Calculated properties

With r²SCAN, we obtain for AgSn (Cmcm) a volume of 22.1 Å³ per atom.
Calculations on columbite-type Nb2NiO6 with r²SCAN+U yield a volume of 11.2 Å³ per atom. Experimentally, it has a volume of 11.16 Å³/atom (diffraction).